* tetragonal CdAl2Te4 [I422]: PET-OMAD-S (machine-learned potential) elastic stiffness coefficient c11 -58.55 GPa, elastic stiffness coefficient c12 120.1 GPa, elastic stiffness coefficient c13 20.65 GPa, elastic stiffness coefficient c33 78.83 GPa, elastic stiffness coefficient c44 8.85 GPa
* monoclinic Na3FeF6 [P21/c]: r²SCAN+U mean on-site interatomic force constant (IFC) for Na 58 N/m, mean on-site interatomic force constant (IFC) for Fe 359 N/m, mean on-site interatomic force constant (IFC) for F 105 N/m
* triclinic MoBrCl3 [P-1]: r²SCAN+U+rVV10 CBM effective mass 4.50 m_e
* rhombohedral ordered Mg0.5Zn0.5Se [R3m], -2.4% biaxial strain in the (0001) plane: DFT-HSE06 calculated band gap 2.81 eV
* CN [Pnnm]: HISS volume per atom 6.0 Å^3/atom
* triclinic YPSe3S [P-1], (010) slab, terminated by half a plane of S, with Y beneath, from the bulk band edges: r²SCAN+rVV10 surface IP 6.24 eV
* orthorhombic C4H11ClSi [Pna21]: r²SCAN+rVV10 density-of-states mass of conduction electrons 3.6 m_e, Nc at 300 K 1.7e+20 per cm³, ΔE to next CB 0.00 eV, effective mass of holes 12 m_e, mh* (DOS) 8.7 m_e, effective density of states in the valence band at 300 K 6.4e+20 per cm³
* YSb(100) covered by rock-salt NbN(100): r²SCAN+rVV10 ideal work of separation (W_sep) 1.31 J m-2, shortest film–substrate distance 2.51 Å, work function difference (NbN minus YSb) -0.84 eV
* monoclinic PbV2O6 [C2/m]: r²SCAN+rVV10 bulk modulus B 49 GPa; vs measured: PbV2O6 (Pnma): bulk modulus 86.1 GPa (synchrotron powder X-ray diffraction under pressure in neon)
* tetragonal LiUN2 [I41/amd]: DFT-r2SCAN volume per atom 13.3 Å^3/atom; vs measured: volume 13.31 Å³/atom (diffraction)
* rhombohedral CsRuCl6 [R-3m], Mössbauer signal from 99Ru nuclei: r²SCAN+rVV10 isomer shift (IS) at the Ru site relative to Ru metal -0.15 mm/s, e²qQ for Ru 0.07 mm/s, electric field gradient Vzz at Ru 0.85 ×10²¹ V/m², asymmetry parameter η of the Ru EFG tensor 0.00
* tetragonal Zn2GeSiSb4 [I-4]: DFT-PBEsol bulk modulus B 55 GPa
* orthorhombic K2PdBrCl3 [Amm2]: r²SCAN+rVV10 volume per atom 29.0 Å^3/atom
* monoclinic KFe(SO5)(SO4) [P21/m]: r²SCAN+U shifted to the HSE06 gap principal refractive index at 589 nm (3° from b) 1.64, refractive index at 589 nm for light polarized at 25° to a 1.67, refractive index at 24° from [001] at a wavelength of 589 nm 1.90
* monoclinic Ti2S3 [Cc]: DFT-r2SCAN volume per atom 17.5 Å^3/atom
* Pb5Cd2Se2Te5 [R3m]: DFT (LDA) calculated smallest direct gap 0.656 eV